Simulation summary

formula; symmetry; system; experimental value; theory; remark; ω_max(Γ) [cm⁻¹]
SbCuS2; P3m1; -; SbCuS2 (chalcostibite, Pnma): highest zone-centre phonon 335 cm⁻¹ (film, Raman); PBE; without LO-TO splitting; 305
α-Ti; P6₃/mmc, No. 194; P = 12 GPa; -; MEAM (force field); without LO-TO splitting; 302